[LDA] CaRh2O4 (space group Pnma), compare: elements: volume in LDA = 10.32 Å³ per atom, formation energy in LDA = -1.764 eV per atom [expt.: volume 10.48 Å³/atom (diffraction)]